With r²SCAN, we obtain for intermetallic CaMgAl4 (F-43m, #216) (remark: metallic, and in good metals electrons carry most of the heat) a Wiedemann–Franz electronic thermal conductivity at 300 K of 63 W/m-K, a B/G of 2.46, a longitudinal speed of sound of 6.39 km/s, a sound velocity vT (shear mode) of 3.28 km/s, a Debye-averaged speed of sound of 3.67 km/s, a θD of 403 K and a theoretical minimum κL of 0.98 W/m-K.
Calculations on intermetallic La8Al2Sn (Immm, #71) with r²SCAN yield a nearest-neighbour spacing d(La–La) of 3.01 Å, a minimum lanthanum–aluminum bond distance d_min of 3.28 Å and a minimum lanthanum–tin bond distance d_min of 3.43 Å.
Calculations on Ca5Ni2 (C2/c) with r²SCAN yield a Ca 3d PDOS at EF (states/eV/Ca atom) of 0.41 and a Ni 3d PDOS at EF (states/eV/Ni atom) of 0.26.
With r²SCAN, we obtain for LaCo2B2C (I4/mmm, #139) a principal EFG component Vzz at the La site of 11.9 ×10²¹ V/m², a η of the EFG at La of 0.00, a size of the La NMR quadrupolar coupling CQ of 59.1 MHz, a highest-frequency La NQR line of 12.7 MHz, a principal EFG component Vzz at the Co site of 4.86 ×10²¹ V/m² and a η of the EFG at Co of 0.00.
Calculations on trigonal ZrSe2(0001)/rutile CoF2(100) with r2SCAN+rVV10 with HSE06 band edges yield a VBM of ZrSe2 relative to CoF2 of 2.00 eV and a CBM of ZrSe2 relative to CoF2 of -2.12 eV.
With EAM (force field), we obtain for intermetallic CuAl (Pmmn, #59) (remark: doubtful: it relaxed to a cell whose proportions differ from the given one's by over 8%) a cell volume per atom of 15 Å^3/atom. Experiment gives CuAl (C2/m) a volume of 14.03 Å³/atom (diffraction).
Calculations on lead metatantalate (P4/mmm, #123) with optB88-vdW (remark: doubtful) yield a conduction-band effective mass of 0.44 m₀.
Calculations on LaNi6In6 (Immm) with r²SCAN yield an E_f of -0.2 eV/atom.
With r²SCAN, we obtain for Na2RhNpSe4 (sodium rhodium neptunium selenide) (P2/m, #10) a magnetic moment of 0.0 μB/atom.
With HSE06, we obtain for Cu at the Zr position (CuZr) in amorphous Zr33.33O66.67 (remark: this method failed its lab check; a learned potential made the glass) a standard deviation of the (-1/-2) charge transition level above the VBM across sites of 0.28 eV and a standard deviation of the (-2/-3) charge transition level above the VBM across sites of 0.20 eV.
Calculations on a neutral Te vacancy in Ca6Sb2Te3 (C2/m) (Te-rich) with r2SCAN+rVV10 yield a formation energy of 4.2 eV.
Calculations on a Ba vacancy (VBa) in BaZn2O3 (barium zinc oxide) (Immm, #71) (in the growth that favours it most) with r2SCAN with HSE06 band edges yield a formation energy (charge 0, Fermi level at VBM) of 3.44 eV and a formation energy (charge -2, Fermi level at VBM) of 3.74 eV.
With HSE06, we obtain for CeTa4O12 (I4/mmm) a theoretical band gap of 2.6 eV.
With r²SCAN, we obtain for Sc2Hf3TiN6 (scandium hafnium titanium nitride) (C2/m, #12) a CIELAB lightness L* of 88, an a* of -9, a b* coordinate in CIELAB colour space of 61 and a metric chroma C*ab of 62.
With r2SCAN+rVV10, we obtain for P213 CoSi(111) on P-3m1 NiTe2(0001) a work of separation (WoS) of 1.94 J m-2, a shortest interatomic distance across the interface of 2.47 Å and a ΔΦ (CoSi relative to NiTe2) of 0.36 eV.
With r²SCAN, we obtain for intermetallic Ca2Cu7Zn3 (P2/m, #10) an E_f of -0.2 eV/atom.
With r²SCAN, we obtain for wurtzite-stannite Cu2CdSiS4 a constant-volume specific heat capacity at 298 K of 0.445 kJ/(kg K).
Calculations on CaCd(OH)2Cl2 (P3m1, #156) with HSE06 yield a theoretical band gap of 4.9 eV.
Calculations on intermetallic La6Ru2Zn (C2/m, #12) with r²SCAN yield a hyperbolic window width of 0.00 eV and a ⟨ε2^inter⟩ (800–2500 nm) of 47.
With r2SCAN + SOC, we obtain for holes in Sr(OH)2·H2O (Pmc21) a highest power factor normalised by the relaxation time at 300 K of 9.1 ×10¹⁰ W/(m K² s), a highest power factor normalised by the relaxation time at 600 K of 19 ×10¹⁰ W/(m K² s) and a highest power factor normalised by the relaxation time at 900 K of 22 ×10¹⁰ W/(m K² s).
With r²SCAN, we obtain for Bi2CdO4 (bismuth cadmium oxide) (I4_1/amd, #141) a rate of change of the band gap with pressure of -72.3 meV/GPa, a theoretical bandgap volume deformation potential αV of 2.36 eV, a theoretical dE_g^dir/d ln V of 2.24 eV and a B of 32.7 GPa.
With r²SCAN, we obtain for 1:2 ordered perovskite barium calcium tantalate a highest polar LO phonon frequency of 836 cm-1.
Calculations on Cs2AgPdO4 (cesium silver palladium oxide) (Amm2, #38) with HSE06 yield a theoretical band gap of 1.6 eV.
Calculations on intermetallic Pt3AgCd2 (P4/mmm, #123) with PET-OMAD-S (machine-learned potential) yield a cell volume per atom of 16 Å^3/atom.